{"compound": "gamma-potassium nitrate", "method": "DFT (r2SCAN)", "high-frequency edge of the phonon DOS [cm^-1]": 1465, "highest zone-center longitudinal optical phonon frequency [cm^-1]": 1465, "average phonon frequency ⟨ω⟩ [cm^-1]": 481, "Debye temperature from the mean phonon frequency [K]": 923, "widest phononic band gap [cm^-1]": 519, "E_ZPE [meV/atom]": 89.5}
{"compound": "GaAgGeSe4", "space_group": "I-4", "method": "r2SCAN+rVV10", "high-frequency edge of the phonon DOS [cm^-1]": 292, "highest zone-center longitudinal optical phonon frequency [cm^-1]": 292, "average phonon frequency ⟨ω⟩ [cm^-1]": 150, "Debye temperature from the mean phonon frequency [K]": 288, "widest phononic band gap [cm^-1]": 30, "E_ZPE [meV/atom]": 28.0}
{"compound": "PtAgCl2F4", "space_group": "C2/m", "method": "DFT (r2SCAN)", "remark": "has imaginary modes; may be too low, without LO-TO splitting", "high-frequency edge of the phonon DOS [cm^-1]": 566}
{"compound": "manganese selenate", "space_group": "Cmcm", "method": "r2SCAN+U", "high-frequency edge of the phonon DOS [cm^-1]": 945, "highest zone-center longitudinal optical phonon frequency [cm^-1]": 945, "average phonon frequency ⟨ω⟩ [cm^-1]": 381, "Debye temperature from the mean phonon frequency [K]": 731, "widest phononic band gap [cm^-1]": 275, "E_ZPE [meV/atom]": 70.9}
{"compound": "potassium pentazolate", "space_group": "Pnma", "method": "DFT (r2SCAN)", "high-frequency edge of the phonon DOS [cm^-1]": 1259, "average phonon frequency ⟨ω⟩ [cm^-1]": 585, "Debye temperature from the mean phonon frequency [K]": 1122, "widest phononic band gap [cm^-1]": 585, "E_ZPE [meV/atom]": 108.7, "constant-volume specific heat capacity at 298 K [J/g·K]": 0.790}
{"compound": "barium tantalum fluoride BaTa2F12", "space_group": "P1", "method": "DFT (r2SCAN)", "high-frequency edge of the phonon DOS [cm^-1]": 720, "highest zone-center longitudinal optical phonon frequency [cm^-1]": 720, "average phonon frequency ⟨ω⟩ [cm^-1]": 282, "Debye temperature from the mean phonon frequency [K]": 542, "widest phononic band gap [cm^-1]": 70, "E_ZPE [meV/atom]": 52.5}
{"compound": "1T-tin diselenide", "space_group": "P-3m1", "method": "r2SCAN+rVV10", "high-frequency edge of the phonon DOS [cm^-1]": 260, "highest zone-center longitudinal optical phonon frequency [cm^-1]": 259, "average phonon frequency ⟨ω⟩ [cm^-1]": 138, "Debye temperature from the mean phonon frequency [K]": 265, "widest phononic band gap [cm^-1]": 0, "E_ZPE [meV/atom]": 25.7, "observed": "Debye temperature = 180 K (1T, CdI2-type, powder, calorimetric, low-temperature heat capacity)"}
{"compound": "lanthanum copper oxide LaCuO3", "space_group": "Pm-3m", "method": "DFT (r2SCAN)", "remark": "has imaginary modes; may be too low, without LO-TO splitting", "high-frequency edge of the phonon DOS [cm^-1]": 658}
{"compound": "Sn3W(PO4)6", "space_group": "R3", "method": "DFT (r2SCAN)", "high-frequency edge of the phonon DOS [cm^-1]": 1289, "highest zone-center longitudinal optical phonon frequency [cm^-1]": 1289, "average phonon frequency ⟨ω⟩ [cm^-1]": 509, "Debye temperature from the mean phonon frequency [K]": 976, "widest phononic band gap [cm^-1]": 207, "E_ZPE [meV/atom]": 94.6}
{"compound": "magnesium manganese chromium selenide MgMnCr4Se8", "space_group": "F-43m", "method": "DFT (r2SCAN)", "high-frequency edge of the phonon DOS [cm^-1]": 307, "highest zone-center longitudinal optical phonon frequency [cm^-1]": 304, "average phonon frequency ⟨ω⟩ [cm^-1]": 182, "Debye temperature from the mean phonon frequency [K]": 350, "widest phononic band gap [cm^-1]": 11, "E_ZPE [meV/atom]": 33.9}
{"compound": "MgCdS2", "space_group": "Cm", "method": "DFT (r2SCAN)", "high-frequency edge of the phonon DOS [cm^-1]": 394, "highest zone-center longitudinal optical phonon frequency [cm^-1]": 394, "average phonon frequency ⟨ω⟩ [cm^-1]": 211, "Debye temperature from the mean phonon frequency [K]": 404, "widest phononic band gap [cm^-1]": 26, "E_ZPE [meV/atom]": 39.2}
{"compound": "BeCdGe2As4", "space_group": "I-4", "method": "DFT (r2SCAN)", "high-frequency edge of the phonon DOS [cm^-1]": 473, "highest zone-center longitudinal optical phonon frequency [cm^-1]": 473, "average phonon frequency ⟨ω⟩ [cm^-1]": 203, "Debye temperature from the mean phonon frequency [K]": 390, "widest phononic band gap [cm^-1]": 159, "E_ZPE [meV/atom]": 37.8}